DFT results

Calculations on FeSi-type RuGe with PBEsol yield a rigidity modulus of 90 GPa and a modulus of elasticity in tension of 234 GPa.
With r²SCAN, we obtain for neutral V_Sn (site 2 of 2) in Si5GeSn4 (space group I-4m2) (30-site supercell) (remark: doubtful: a label or description may not fit the structure that was computed) an average outward displacement of the defect's nearest neighbors of -0.843 angstrom.
Calculations on Nb4Pt3Rh (space group Pmmm) with PBEsol yield a Debye temperature Θ_D from the average sound velocity of 398.0 K.
Calculations on Sr2Bi3FeO12 (space group P-31m) (pH: 7) with a Pourbaix diagram (r²SCAN, with tabulated energies of ions and oxides) yield a Pourbaix decomposition energy at pH 7 and 1.23 V of 0.16 eV atom⁻¹, a fraction of non-O, non-H atoms dissolved or released as gas at pH 7 and 1.23 V of 33 % and a volume ratio of oxygen-containing solid products to the parent phase at pH 7 and 1.23 V of 0.6.